Computed values

1. La2GaSn in P2_1/m: r²SCAN density of states at the Fermi level 0.44 per eV per atom
2. Ra2CePdO6 in Fm-3m: r²SCAN mean Ra Bader volume 25.0 Å^3, mean Ce Bader volume 14.8 Å^3, mean Pd Bader volume 10.9 Å^3, mean O Bader volume 12.9 Å^3
3. YZrAs in P4/nmm: r²SCAN wavelength of the reflectance dip 530 nm, reflectance at the local minimum of the reflection spectrum 39 %
4. α-Bi2SeO5 in Aem2, +4.5% biaxial strain in the (010) plane: PET-OMat-S+D3(BJ) (machine-learned potential) strain energy per atom 17.33 meV per atom, mean in-plane normal stress in the tension-positive convention 3.461 GPa
5. KSbF6 in P4_2/mcm: r2SCAN shifted to the HSE06 gap n(0) 1.39, optical permittivity ε_opt 1.93, real part of the complex refractive index at 589 nm 1.39, long-wavelength birefringence 0.002, Δn(589 nm) 0.002, Abbe number V_d 93
6. spinel TiS2: r²SCAN atomic volume 20 Å³ per atom; vs observed: TiS2 (C2/m): volume 39.12 Å³/atom (diffraction)
7. MgPtGa3 in I4mm: r²SCAN cell parameter a 3.823 Å, lattice parameter c 12.08 Å, calculated density 8.064 g/cm^3, average nearest-neighbour interatomic distance 2.589 Å, smallest interatomic separation 2.460 Å
8. a-Al0.7Si0.3O1.1N0.367: r2SCAN+rVV10 (remark: a learned potential made the glass) mass density (ρ) 2.990 g/cm^3, Young's modulus (Y) 157 GPa, mean coordination of the cations 4.32, mean nearest-neighbour bond distance 1.786 Å, per-atom formation energy -2.60 eV/atom
9. amorphous In75Si19Sn6 oxide: r2SCAN+rVV10 (remark: a learned potential made the glass) mean Z*_In 3.28 e, mean Z*_O -2.04 e, mean Z*_Si 3.27 e, mean Z*_Sn 3.96 e
10. hafnium diboride on top of InGaAs2(110): r2SCAN with HSE06 band edges (remark: this method failed a lab check: a barrier's change between two contacts on one III–V crystal; this method failed a lab check: a barrier's change between two nitrides or other such compounds on Si or Ge) Φ_Bn -0.0664 eV, Φ_Bp 0.585 eV
11. SrCu9Al4(10-11) slab in R3c: r²SCAN surface energy 1.4 J/m^2
12. Sr6CaSn3N2 in Cmmm: r²SCAN atomic volume 28 Å³ per atom
13. Cs3Ba(PO4)2 in C2/m: r²SCAN calculated electronic band gap 0.1 eV
14. Sc2RuGa in P4/mmm: r²SCAN modulus of rigidity 62.4 GPa, Young's modulus (Y) 158 GPa, Poisson's ratio (μ) 0.27, calculated density 6.17 g/cm^3, hydrostatic bulk modulus 112 GPa, universal anisotropic index 0.37
15. Zr5In3Se in P63/mcm: r²SCAN ρλ along the worst axis 34.2 ×10⁻¹⁶ Ω m²
16. C14H8Se2 in Pbca, 2 GPa: rVV10 calculated minimum direct energy gap 2.151 eV
17. ZrV6Sn6 in P6/mmm: r²SCAN d(log moment)/d(log volume) 5.18, hydrostatic bulk modulus 112 GPa
18. perovskite SmTiO3: r²SCAN (remark: 4f moments left out; the magnetic order is undecided) total magnetic moment per atom 0.2 μB/atom
19. Dy2O3 in P-3m1, neutral O vacancy, site 1a at 0 0 0, O-rich: r²SCAN formation energy before relaxation 6.87 eV, change in net magnetisation with 4f moments omitted 0.0 μB
20. spinel ZnGa2O4: r²SCAN atomic volume 10 Å³ per atom
21. β-Ga2O3 in C2/m, Hf on Ga's site next to S on O's site: PBE0 (remark: Hf_Ga–S_O(+5) may not be converged; the host may rearrange around Hf_Ga–S_O(+5); S_O(+4) may not be converged; the host may rearrange around S_O(+4)) pairing energy (Hf_Ga^{•} + S_O^{••••} → (Hf_Ga-S_O)^{•••••}, energy cost of separating the pair) -1.64 eV
22. SrIn2Ga2 in I4/mmm: r²SCAN occupation n_5s per In atom 1.1, In 5s-band center vs. E_F (occupied states) -5.72 eV, occupation n_5p per In atom 2.1, In 5p-band center vs. E_F (occupied states) -3.63 eV, occupation n_4s per Ga atom 1.1, Ga 4s-band center vs. E_F (occupied states) -6.91 eV
23. C14H18Cl2N6O6Pd in P-1: r2SCAN+rVV10 energy above hull (E_hull) 443 meV per atom, cohesive energy of the solid 4.47 eV/atom, calculated density 1.90 g/cm^3
24. Sr2HgSbP in Cmc2_1: r2SCAN+rVV10 enthalpy of formation -1.0 eV/atom